Computed values

compound  space group  system  theory  remark  result  experiment
tetragonal TaMo₃  P4/mmm  -  PET-OMAD-S (machine-learned potential)  -  Hill shear modulus 83.97 GPa; Young's modulus E in the Hill approximation 225.5 GPa; elastic stiffness c11 398.2 GPa; elastic stiffness c12 160.6 GPa; elastic stiffness c13 160.4 GPa; elastic stiffness c33 389.4 GPa  -
tetragonal KAgBeF₄  I-4  -  r2SCAN+rVV10  -  density ρ 3.79 g/cc; decomposition energy (negative if stable) 82 meV atom⁻¹; crystal binding energy relative to isolated atoms 4.34 eV atom⁻¹  -
monoclinic GeSiN₂O  Cc  -  LAK  doubtful: it includes the strain energy of another functional's geometry  formation enthalpy -1.30 eV atom⁻¹  -
trigonal AuCu₂In  P-3m1  -  PBEsol  -  frequency of the lowest Γ-point optical mode (negative values denote imaginary frequencies) 64.42 cm-1  -
monoclinic Cr₂V₃I₁₂  C2/m  -  r2SCAN+rVV10  -  maximum atomic magnetic moment μ_max 3.05 Bohr magnetons; μ_0M 0.31 T; energy gain of the FM state over the most stable alternative spin configuration 2 meV per magnetic atom  -
fcc calcium metal  Fm-3m  -  revPBE  -  volume per atom 43.8 Å^3/atom  volume 43.34 Å³/atom (diffraction)
2H-plumbous iodide  P-3m1  2D form, 1-layer  HSE06@PBE  -  theoretical VBM–CBM gap 3.26 eV  bulk PbI2 (hexagonal, P-3m1): band gap 2.3 eV (300 K, direct)
rhombohedral KYS₂  R-3m  -  PBEsol  -  theoretical direct gap E_g,dir 2.877 eV  -
3R-silver gallate  -  -  PBEsol  -  bulk modulus B 156 GPa  bulk modulus 172 GPa (delafossite, powder, high-pressure X-ray diffraction)
cubic disodium sulfate (Na₂SO₄)  Fd-3m  -  PBE  -  formation enthalpy -1.68 eV atom⁻¹  Na2SO4 (Fddd): formation enthalpy -1384.5 kJ/mol, or -2.0499 eV/atom (298 K)
triclinic CuBeGe₃As₅  P1  -  r2SCAN  -  net magnetization 0.00 μB per atom  -
face-centered cubic aluminium  -  (001) in-plane biaxial strain of +1.5%  r2SCAN  -  basal-plane resistivity scaling figure of merit (ρ_0λ) 5.226 10⁻¹⁶ Ω m²; c-axis resistivity scaling figure of merit (ρ_0λ) 5.525 10⁻¹⁶ Ω m²  -
orthorhombic LiMn₅O₆  C222  -  r2SCAN+U  -  formation enthalpy -1.95 eV atom⁻¹  -
tetragonal TiMoC  I4₁md  -  PBEsol  -  basal-plane resistivity scaling figure of merit (ρ_0λ) 12.24 10⁻¹⁶ Ω m²; c-axis resistivity scaling figure of merit (ρ_0λ) 17.56 10⁻¹⁶ Ω m²; Poisson's ratio ν_H in the Hill approximation 0.325; polycrystalline P-wave velocity 6.851 km s⁻¹; speed of sound (shear waves, polycrystal) 3.489 km s⁻¹; Θ_D (elastic) 499.9 K  -
TlSbS2  R3  -  r2SCAN+rVV10  -  electron effective mass m* 0.55 m_e  -
CrVTeBr3  C2/m  -  r2SCAN+U+rVV10  -  density ρ 4.94 g/cc; decomposition energy (negative if stable) 104 meV atom⁻¹; D(E_F) 0.07 per eV per atom  -
trigonal KVTe₂  P-3m1  -  PBE  -  density ρ 4.77 g/cc; decomposition energy (negative if stable) 21 meV atom⁻¹; crystal binding energy relative to isolated atoms 3.35 eV atom⁻¹; D(E_F) 1.20 per eV per atom  -
tetragonal Co₂NiFe  I4/mmm  -  EAM (force field)  -  frequency of the lowest Γ-point optical mode (negative values denote imaginary frequencies) 193.3 cm-1  -
orthorhombic B₃PAsSb  Imm2  -  TPSS  doubtful: it includes the strain energy of another functional's geometry  formation enthalpy 0.09 eV atom⁻¹  -
orthorhombic ruthenium diboride (RuB₂)  Pmmn  -  r2SCAN+rVV10  -  density ρ 7.61 g/cc; decomposition energy (negative if stable) -14 meV atom⁻¹; crystal binding energy relative to isolated atoms 6.74 eV atom⁻¹; D(E_F) 0.18 per eV per atom  density 7.567 g/cm³ (X-ray)
orthorhombic FeScO₃  Pnma  -  r2SCAN+U  -  shear modulus 90 GPa; Young's modulus of elasticity 235 GPa  -
orthorhombic TiCuAl  Amm2  -  r2SCAN  -  volume per atom 14.5 Å^3/atom  -
AuIn2  Fm-3m  -  PBEsol  -  ρ(300 K) for 8 nm × 8 nm wire 19.0 uOhm cm  -
triclinic RuP₃  P-1  temperature: 900, doping: 20  scattering in proportion to the density of states in r2SCAN with spin-orbit coupling  -  S (n-type, 10²⁰ cm⁻³, 900 K, τ ∝ 1/DOS) -229 μV K⁻¹; Seebeck coefficient at 900 K and a hole concentration of 10²⁰ cm⁻³ (scattering rate proportional to the DOS) 302 μV K⁻¹  -
tetragonal CaFe₂P₂  I4/mmm  spin polarization neglected  r2SCAN  -  formation enthalpy -0.73 eV atom⁻¹  -
monoclinic LiY₃SiSe₆S  P2₁  -  r2SCAN+rVV10  -  volume per atom 22.3 Å^3/atom  -
Li5Pt2  Cmmm  -  r2SCAN+rVV10  -  largest principal value of the plasma frequency tensor 8.22 eV; plasma frequency anisotropy (ω_p,max − ω_p,min) 4.52 eV  -
Li2AuGe  F-43m  -  r2SCAN  -  unit-cell parameter a 6.170 angstrom; density ρ 8.014 g/cc; mean NN distance 2.672 angstrom  a = 6.17 Å (diffraction)
HfTaN2  P-6m2  -  PBEsol  -  density ρ 14.79 g/cc; mean NN distance 2.207 angstrom; unit-cell parameter a 3.017 angstrom; c 5.518 angstrom; mean bond length between the Ta site and its 6 nearest neighbours 2.191 angstrom  -
Mn3Fe6Al3C2  P4/mmm  -  r2SCAN, from the Fermi surface  -  mean plasma frequency 2.19 eV  -
orthorhombic Na₂FeSe₂  Ibam  -  r2SCAN+rVV10  -  volume per atom 22.6 Å^3/atom  -
alpha-SrCN2  Pnma  -  r2SCAN+rVV10  -  net magnetization 0.00 μB per atom  -